InPtSc in P-62m | DFT (r2SCAN) (remark: without LO-TO splitting) | top zone-centre optical mode: 224 1/cm
Ca8Mg2Sr in C2/m | DFT (r2SCAN) | cohesive energy Ec: 1.93 eV per atom | theoretical density: 1.67 g/cc
P63/mmc Os (10-11) on a Fd-3m MgAl2O4 (111) substrate | r2SCAN+rVV10 (remark: this method failed a lab check: work of separation) | separation work: 2.58 J m⁻²
B4CoLu in Pbam, (1 0 1) surface plane, spin polarization neglected | DFT (r2SCAN) | surface energy per unit area: 2.62 J m⁻²
Mg2SSe in R3m, (11-20) surface plane | r2SCAN+rVV10 | surface ionization potential (IP): 6.45 eV
SiTeS in C2/m | hybrid DFT (HSE06) | formation energy from the elements: -0.42 eV per atom
FeGe2O7Y in C2/m | r2SCAN+U | shear modulus G: 28.8 GPa | Young's modulus of elasticity: 79.9 GPa | lateral contraction ratio ν: 0.39 | theoretical density: 4.90 g/cc | bulk modulus −V(∂P/∂V): 106 GPa | universal anisotropy: 16
AlGaRh2Zr2 in P-6m2 | optPBE-vdW | atomic volume: 16.9 Å³ per atom
Bi4TeY5 in I4/m | r2SCAN+rVV10 | interband part of Im ε(ω) at a photon energy of 3 eV: 12 | interband part of Im ε(ω) at a photon energy of 5 eV: 9.0
zinc blende CdSe, uniaxial strain ∥ [110]: +1% | DFT (r2SCAN) | atomic volume: 29.0 Å³ per atom [measured: unstrained CdSe (P63mc): volume = 28.05 Å³/atom (diffraction)]
rutile O2Sn, bismuth substituting for tin (BiSn), at the defect's most favorable μ limit | r2SCAN with HSE06 band edges | defect formation enthalpy with the Fermi energy at midgap: 0.75 eV
zircon-type O4PSc, scandium monovacancy (VSc), at the defect's most favorable μ limit | r2SCAN with HSE06 band edges | defect formation enthalpy with the Fermi energy at midgap: 1.41 eV
GeMnS3 in P21/c | r2SCAN+rVV10 | out-of-plane distance between a layer's outermost nuclei: 7.94 Å | layer-to-layer distance in the crystal: 8.55 Å | closest interlayer contact distance: 3.58 Å
Al3Ca2Pt4Sn in P-4m2 | DFT (r2SCAN) | electric field gradient Vzz at Ca: 1.22 ×10²¹ V/m² | η of the EFG at Ca: 0.40 | absolute value of the nuclear quadrupole coupling constant of calcium: 1.20 MHz | highest zero-field quadrupole resonance frequency of the Ca nuclei: 0.253 MHz | electric field gradient Vzz at Sn: -3.43 ×10²¹ V/m² | η of the EFG at Sn: 0.00
PdSi64 in P-43m | DFT (r2SCAN) | E_above_hull: 27 meV atom⁻¹ | cohesive energy Ec: 4.65 eV per atom | theoretical density: 2.43 g/cc
Na2RuBr6 in P21/c | r2SCAN+rVV10 | electron effective mass in a direction tilted 5 degrees from the perpendicular to the ab plane: 13 m_e | me* at 5° from a: 23 m_e
YPd2Ge2 in I4/mmm, +1% uniaxial strain along [100] | DFT (r2SCAN) | softest optical mode frequency at q = 0 (negative if unstable): 71.17 1/cm
Y5Zn4Zr in P4/mmm | DFT (r2SCAN) | calculated energy band gap: 0.00 eV
AsB2Ru5Sc2 in P4/mbm | DFT (r2SCAN) | resistivity × MFP, worst axis: 23.6 ×10⁻¹⁶ Ω m²
Sn5Ge4 in R-3m | DFT (r2SCAN) | theoretical density: 5.66 g/cc | formation energy ΔEcp relative to the most competing phases: 136 meV atom⁻¹ | cohesive energy Ec: 3.40 eV per atom | density of states at the Fermi level: 0.16 per eV per atom
Cs2Mg2PAs in P4mm | DFT (r2SCAN) | average electron effective mass: 0.44 m_e
AlSbTeZn in Pmn21, temperature: 300 | hybrid DFT (HSE06) | lattice thermal conductivity (LTC) along the highest-LTC direction, HSE06-BTE, 300 K: 15.05 W/(m K) | average isotopically pure lattice thermal conductivity at room temperature (BTE, HSE06): 14.47 W/(m K) | four-phonon scattering rate normalized to the total rate for heat-carrying phonons at room temperature (BTE at the HSE06 level): 13.7 % | phonon MFP at 50% of cumulative κL at room temperature from the HSE06 Boltzmann transport equation: 234.7 nm | BTE-calculated a-axis lattice thermal conductivity κL at room temperature at the HSE06 level: 15.05 W/(m K) | bb component of the lattice thermal conductivity tensor at room temperature (BTE with HSE06 force constants): 13.43 W/(m K)
P-4m2 InGaSb2 (100) [zincblende (110)] on a P63/mmc K3Bi (10-10) substrate | r2SCAN+rVV10 | separation work: 0.55 J m⁻² | shortest interfacial contact distance: 2.87 Å
tetragonal Ag2CdI4 in I-42m | r2SCAN + spin-orbit coupling | depth of the split-off band below the valence-band maximum: 0.70 eV | spin-splitting energy ΔE (VB): 0.00 meV | conduction-band spin splitting Δc: 0.00 meV
Eu5O12Ru2 in C2/m | r2SCAN shifted to the HSE06 gap | static refractive index n(0): 2.42 | high-frequency dielectric constant: 5.85 | n(589 nm): 3.01 | long-wavelength birefringence: 0.238 | birefringence at 589 nm: 0.513 | optical absorption edge at 1 μm⁻¹ (direct transitions only): 2.12 eV
Bi3Sn in Pmm2 | r2SCAN+rVV10 | CIELAB lightness L*: 93 | CIELAB a* (+ red, − green): 0.00 | CIELAB b*: 0.00 | chroma in the CIE L*a*b* colour space: 0.00
K2O5TiZr in Cmc21 | DFT (r2SCAN) | formation energy from the elements: -2.96 eV per atom
Na2Mn2Se3 in C2/c | DFT (r2SCAN) | Mn–Se nearest-neighbor distance: 2.48 Å | Na–Se nearest-neighbor distance: 2.85 Å
La3CoZn in C2/m | DFT (r2SCAN) | shear modulus G: 15.0 GPa | Young's modulus of elasticity: 40.0 GPa | lateral contraction ratio ν: 0.33 | theoretical density: 6.73 g/cc | bulk modulus −V(∂P/∂V): 39.2 GPa | universal anisotropy: 1.2
film of Fm-3m Rh (100) on Fm-3m LiCl (100) | r2SCAN+rVV10 with HSE06 band edges (remark: this method failed a lab check: a barrier's change between two metals on one substrate) | n-type Schottky barrier height: 3.64 eV | p-type Schottky barrier height: 4.25 eV
RbTl2ZnCl5 in I4/mcm | r2SCAN+rVV10 | electric field gradient Vzz at Rb: -0.111 ×10²¹ V/m² | η of the EFG at Rb: 0.00 | absolute value of the nuclear quadrupole coupling constant of rubidium: 0.357 MHz | highest zero-field quadrupole resonance frequency of the Rb nuclei: 0.179 MHz | electric field gradient Vzz at Tl: -9.74 ×10²¹ V/m² | η of the EFG at Tl: 0.29
In9KNi2 in P6/mmm | DFT (r2SCAN) | bulk modulus B: 51 GPa